First-principles data

At the an estimate of Ce³⁺'s light (PBEsol ΔSCF and a learned potential's force constants) level, Y2ZrO5 (space group C2/c) (remark: in a strongly distorted host) shows a Ce(III) luminescence Stokes shift (est.) of 0.28 eV and an estimated spectral width of each of the two luminescence bands of trivalent cerium at room temperature of 222 meV.
According to r²SCAN with HSE06 band edges, an O_i center in K3SeO4F (space group I4/mcm) (in the growth that favours it most) has a defect formation energy at mid-gap of 3.19 eV.
According to GW (G0W0@PBEsol), SrSnO3 (space group Imma) (+3.6% uniaxial strain along [010]) has a calculated energy band gap of 3.17 eV. Measurements on unstrained SrSnO3 (perovskite, Pnma) find an optical gap of 4.06 eV.
At the r²SCAN with HSE06 band edges level, interstitial Ge in rutile GeO2 (space group P42/mnm) (remark: further charges may be stable) shows a zero-phonon line for hole capture in charge state +2 of 1.95 eV, a Franck-Condon shift dFC for capture of a hole by a center of charge +2 of 1.28 eV, an avg. phonon energy (h⁺ capture at q = +2) of 71 meV, a HR factor S, lower limit (h⁺ capture, charge state +2) of 18.1 and a classical barrier for nonradiative hole capture in charge state +2 of 0.09 eV.
According to r2SCAN meta-GGA, RhRuSrB2 (space group I-4m2) has a K0 of 97 GPa.
At the an optimally tuned hybrid with spin-orbit coupling level, Ag2Ba3S4 (space group C2/m) shows a calculated energy band gap of 3.21 eV.
According to r2SCAN meta-GGA, Ti2N2S (space group P-3m1) has a magnetic moment of 0.00 Bohr magnetons per atom.
At the r²SCAN+rVV10 level, the (100) InHgCuTe3 surface (space group Cm) (outermost layer CuTe, subsurface Te) shows a work function of 5.15 eV.
According to r²SCAN+rVV10, the dilute limit of W doping in rhombohedral bismuth (space group R-3m) (remark: it replaces Bi) has a ΔH_sol (elemental solute reference) of 4.45 eV, a solution energy at the solubility limit of 4.45 eV and a volume change of -25.6 Å³ per solute atom.
According to r2SCAN meta-GGA, Hf4Zr4N5 (space group Pmm2) has a K0 of 202 GPa.
At the r2SCAN meta-GGA level, crystalline Mo3TaC4/ZrO2, with 4.5 interfacial O atoms per nm² (remark: a learned potential made the glass; this method failed its lab check) shows a WF_eff of 4.141 eV.
At the CHGNet 0.3.0 (machine-learned potential) level, zincblende mercury selenide (space group F-43m) shows a K0 of 45 GPa. Measurements on it find a bulk modulus of 53.8 GPa.
According to r²SCAN with HSE06 band edges, a V_O center in GaInZn3O6 (space group R3m) (site 3a at 0 0 0.35, in the growth that favours it most) has a defect formation energy at mid-gap of -0.44 eV.
According to r²SCAN shifted to the HSE06 gap, TiGe2O6 (space group C2/c) has a refractive index n (λ → ∞) of 1.86, a clamped-ion dielectric permittivity ε(∞) of 3.47, a real refractive index (589 nm) of 1.90, a Δn (long-wavelength limit) of 0.107, a double refraction for 589 nm light of 0.119 and a V-number of 32.
At the HSE06 hybrid DFT level, PuH2CP2O6 (space group C2/m) shows a calculated smallest valence-to-conduction band separation at the same k-point of 3.13 eV.
According to r²SCAN+rVV10, tetragonal Zr3GeO8(001)/orthorhombic NiSi(001) (remark: this method missed its lab check) has a static εzz of the film (z along the normal) of 15.7.
According to HSE06 hybrid DFT, SrMn2V2O8 (space group I41cd) has a calculated energy band gap of 3.42 eV.
At the r2SCAN meta-GGA level, BiSnNb (space group Fddd) shows a Bader partial charge averaged over Nb sites of 0.65 e, a Bader partial charge averaged over Sn sites of -0.32 e and a Bader partial charge averaged over Bi sites of -0.33 e.
At the HSE06 hybrid DFT level, platinum monoboride (space group Cmcm) (on the lattice of NiB) (remark: without LO-TO splitting) shows a highest-frequency Γ mode without LO–TO splitting of 924 cm⁻¹.
According to r²SCAN+rVV10, EuRbAsS3 (space group P2_1/c) has a 44 component of the elastic stiffness tensor in Voigt notation of 18.1 GPa, a 55 component of the elastic stiffness tensor in Voigt notation of 9.9 GPa, a 66 component of the elastic stiffness tensor in Voigt notation of 16.4 GPa, a 15 component of the elastic stiffness tensor in Voigt notation of -1.0 GPa, a 25 component of the elastic stiffness tensor in Voigt notation of 0.3 GPa and a 35 component of the elastic stiffness tensor in Voigt notation of -7.2 GPa.
At the r2SCAN meta-GGA level, Na3Rh2VS6 (space group C2/m) shows a VB effective density of states at room temperature of 1.3e+20 cm⁻³, a valence-band separation Ev1 − Ev2 within the VBM spin channel of 0.15 eV and an energy separation between the spin-up and spin-down valence-band maxima of 0.27 eV.
According to r2SCAN meta-GGA, Sn4Th (space group P4/mmm) has a magnetic moment of 0.00 Bohr magnetons per atom.
According to r2SCAN meta-GGA, Au2Gd (space group I4/mmm) has a ρλ figure of merit along the worst transport axis of 18.1 ×10⁻¹⁶ Ω m².
According to r²SCAN+U, a random alloy of Mo0.25Ir0.75O2 (space group P42/mnm) has a mixing energy of 11.4 meV/atom, a ΔH_mix/[x(1 − x)] of 0.182 eV per shared site, a spin magnetisation per atom of 0.09 Bohr magnetons per atom, a calculated density of 10.22 g/cc and a relative volume of mixing ΔV_mix/V_Vegard of 0.0 %.
According to r²SCAN shifted to the HSE06 gap, LiCmMo2O8 (space group I-4) has a refractive index at 589 nm (E ⊥ c) of 2.20 and a refractive index at 589 nm for light polarized along c of 2.12.
According to r2SCAN meta-GGA, ScCoSi2 (space group Cmcm) has an electronic density of states at the Fermi level N(EF) of 0.23 per eV per atom.
According to r2SCAN meta-GGA, ZnZr2Mg2 (space group I4/mmm) has a reflectance dip wavelength of 460 nm and a dip reflectivity R_dip of 52 %.
At the HSE06 hybrid DFT level, 3C-germanium carbide shows an electron effective mass of 0.31 m_0.
At the r2SCAN meta-GGA level, ScMgAg2F7 (space group Imm2) shows a clamped-ion dielectric permittivity ε(∞) of 2.49, an optical index n of 1.58, a linear birefringence of 0.017, a normal-incidence reflectance below the band gap of 0.050, an optical polarizability of 12.0 Å³ per formula unit and a highest longitudinal-optic (LO) polar mode frequency of 605 cm⁻¹.
According to r²SCAN+rVV10, the (010) surface of CsPbPSe4 (space group Pnma) (ending in half a plane of Se over CsPbPSe2, from the bulk band edges) has an E_vac − E_CBM of 3.44 eV.
According to r2SCAN meta-GGA, CoHfBC (space group P4/nmm) (remark: metallic, and in good metals electrons carry most of the heat) has a B/G ratio of 1.84, a longitudinal speed of sound of 6.44 km/s, a transverse wave speed cT of 3.61 km/s, a mean sound velocity vm of 4.02 km/s, a TD of 550 K and a minimum lattice thermal conductivity of 1.6 W/m-K.
According to r2SCAN meta-GGA, Te substituting for Ag in Ag2HgSnSe4 (space group Pmn21) (1 in 8) has a ΔE_sub of 1.52 eV.